## Rh2Sb (100) [Pnma, no. 62], 5.7 Å thin film
PBEsol+DMFT results
electronic heat capacity coefficient γ: 9.165 mJ/(mol K²)

## HfZr2NbN4 [Pmm2]
PBEsol+DMFT results
electronic heat capacity coefficient γ: 7.456 mJ/(mol K²)

## CuTi3 [P4/mmm, no. 123]
PBEsol+DMFT results
electronic heat capacity coefficient γ: 8.212 mJ/(mol K²)

## Fe2NiB [Pnma]
PBEsol+DMFT results
electronic heat capacity coefficient γ: 39.160 mJ/(mol K²)

## rutile VO2 [P42/mnm], (110) surface, 6.4 Å film
PBEsol+DMFT results
electronic heat capacity coefficient γ: 26.739 mJ/(mol K²)

## MoSnS4 [P2/m, no. 10]
PBEsol+DMFT results
electronic heat capacity coefficient γ: 7.002 mJ/(mol K²)

## PtPd4Se [C2/m, no. 12]
PBEsol+DMFT results
electronic heat capacity coefficient γ: 10.752 mJ/(mol K²)

## PdF3 [R-3c]
PBEsol+DMFT results
electronic heat capacity coefficient γ: 12.308 mJ/(mol K²)

## rock-salt NbC, +0.75% uniaxial strain parallel to [111]
PBEsol+DMFT results
electronic heat capacity coefficient γ: 1.774 mJ/(mol K²)
expt.: NbC (Fm-3m): Sommerfeld coefficient 3 mJ/(mol K²) (from the normal state's heat capacity, on a pressed powder)

## In2RhV5 [P-4m2, no. 115], sheared by +4.5% between the [100] and [001] axes
PBEsol+DMFT results
electronic heat capacity coefficient γ: 13.080 mJ/(mol K²)

## VNb2Ta2N5 [P-6m2, no. 187]
PBEsol+DMFT results
electronic heat capacity coefficient γ: 1.31 mJ/(mol K²)

## CoPt2W [Cmcm, no. 63], under 6 GPa
PBEsol+DMFT results
electronic heat capacity coefficient γ: 15.600 mJ/(mol K²)

## Bi3PdZr2 [P-4m2, no. 115]
PBEsol+DMFT results
electronic heat capacity coefficient γ: 8.220 mJ/(mol K²)

## Ni9Co2As [P4/mmm, no. 123], (001) plane strained biaxially by -2.4%
PBEsol+DMFT results
electronic heat capacity coefficient γ: 221.4 mJ/(mol K²)

## NiPt2PdGe2 [P3m1, no. 156]
PBEsol+DMFT results
electronic heat capacity coefficient γ: 5.646 mJ/(mol K²)

## ScCo2O6 [P-31m, no. 162], same cell size and shape as Co2BiO6
PBEsol+DMFT results
electronic heat capacity coefficient γ: 74.907 mJ/(mol K²)

## RuPtZnAl [F-43m]
PBEsol+DMFT results
electronic heat capacity coefficient γ: 2.972 mJ/(mol K²)

## CuNiLa2Si4 [Amm2, no. 38], (001) plane strained biaxially by -1.2%
PBEsol+DMFT results
electronic heat capacity coefficient γ: 4.896 mJ/(mol K²)

## CuFeSi [Cmcm, no. 63]
PBEsol+DMFT results
electronic heat capacity coefficient γ: 13.440 mJ/(mol K²)

## NbTa2Sc3C6 (010) [C2/m, no. 12], 4.8 Å thin film
PBEsol+DMFT results
electronic heat capacity coefficient γ: 14.76 mJ/(mol K²)

## Ta2FeIr3 [Cmmm]
PBEsol+DMFT results
electronic heat capacity coefficient γ: 8.934 mJ/(mol K²)

## V6GaSb [Pm-3]
PBEsol+DMFT results
electronic heat capacity coefficient γ: 46.208 mJ/(mol K²)

## NbS [P-6m2, no. 187]
PBEsol+DMFT results
electronic heat capacity coefficient γ: 3.684 mJ/(mol K²)

## Co2Y3 (0001) [P-3m1, no. 164], 11.6 Å thin film
PBEsol+DMFT results
electronic heat capacity coefficient γ: 11.580 mJ/(mol K²)